## GeSe (P3m1)
SCAN+rVV10 results
atomic volume: 26.4 Å³ per atom
experiment: GeSe (Pnma): volume = 22.57 Å³/atom (diffraction)